Simulation summary

Calculations on MgTiO3 (space group Cmcm) with PBEsol yield a bulk modulus of 179 GPa. As measured, MgTiO3 (R-3) has a bulk modulus of 161 GPa (single crystal, high-pressure single-crystal X-ray diffraction).
With r2SCAN+U, we obtain for the barium lanthanum chromium oxide BaLaCr$_{2}$O$_{8}$ (space group C2) a net moment of 0.1 μB/atom.
Calculations on the Bi$_{2}$TeO$_{6}$(010)/CdO(100) interface with r2SCAN+rVV10 yield a work of separation of 1.31 J/m², a shortest distance across of 2.21 Å and an interface dipole of 1.41 eV.
Calculations on RaEuZr2O6 (space group P4/mmm) with r2SCAN yield a sizes of spin moments (with spin-orbit coupling, Eu) of 6.83 μB and a net spin moment (with spin-orbit coupling) of 6.97 μB per formula unit.
With r2SCAN, we obtain for alpha-SrSiO$_{3}$ (-1.5% isotropic strain within the (010) plane) a mean electron mass of 0.47 m_e.
Calculations on Y$_{3}$Sb$_{5}$O$_{12}$ (space group I-43m) with r2SCAN yield a formation energy of a 5 nm particle of -2.306 eV per atom.
With r2SCAN+rVV10, we obtain for Nd2USe5 (space group Pnma) a bulk over shear modulus of 1.93, a longitudinal sound speed of 3.95 km/s, a transverse sound speed of 2.19 km/s, a mean sound speed of 2.43 km/s, a Debye temperature of 246 K and a minimum lattice thermal conductivity of 0.53 W/(m K).
With rev-vdW-DF2, we obtain for mullite-type Bi$_{2}$Fe$_{4}$O$_{9}$ a lattice constant a of 7.970 Å, a lattice constant b of 8.491 Å and a lattice constant c of 5.975 Å. As measured, it has a = 7.94, b = 8.44, c = 6.01 Å (diffraction, on the paper's own axes).
Calculations on electrons in YAlO3 (space group Pnma) with HSE06 + spin-orbit coupling yield a Seebeck coefficient at 300 K (doping 1e+18 per cm³) of -625 μV/K, a Seebeck coefficient at 300 K (doping 1e+19 per cm³) of -427 μV/K, a Seebeck coefficient at 300 K (doping 1e+20 per cm³) of -230 μV/K and a Seebeck coefficient at 300 K (doping 1e+21 per cm³) of -64 μV/K.
With r2SCAN, we obtain for ZnGa2Al (space group P4/mmm) a field gradient Vzz (Zn) of -0.27 ×10²¹ V/m², a field gradient's asymmetry (Zn) of 0.00, a quadrupole coupling size (Zn) of 0.809 MHz, a highest NQR line (Zn) of 0.243 MHz, a field gradient Vzz (Ga) of -1.53 ×10²¹ V/m² and a field gradient's asymmetry (Ga) of 0.00.
Calculations on the (121) facet of tantalum niobium iron phosphide TaNb$_{4}$Fe$_{4}$P$_{4}$ (space group I4/m) with r2SCAN yield a surface energy of 2.1 J/m2.
Calculations on amorphous Ni50Ta30B20 with r2SCAN (remark: a learned potential made the glass) yield a harmonic heat capacity (100 K) of 0.146 J/(g K), a harmonic heat capacity (150 K) of 0.194 J/(g K), a harmonic heat capacity (200 K) of 0.223 J/(g K), a harmonic heat capacity (250 K) of 0.241 J/(g K), a harmonic heat capacity (300 K) of 0.253 J/(g K) and a harmonic heat capacity (400 K) of 0.267 J/(g K).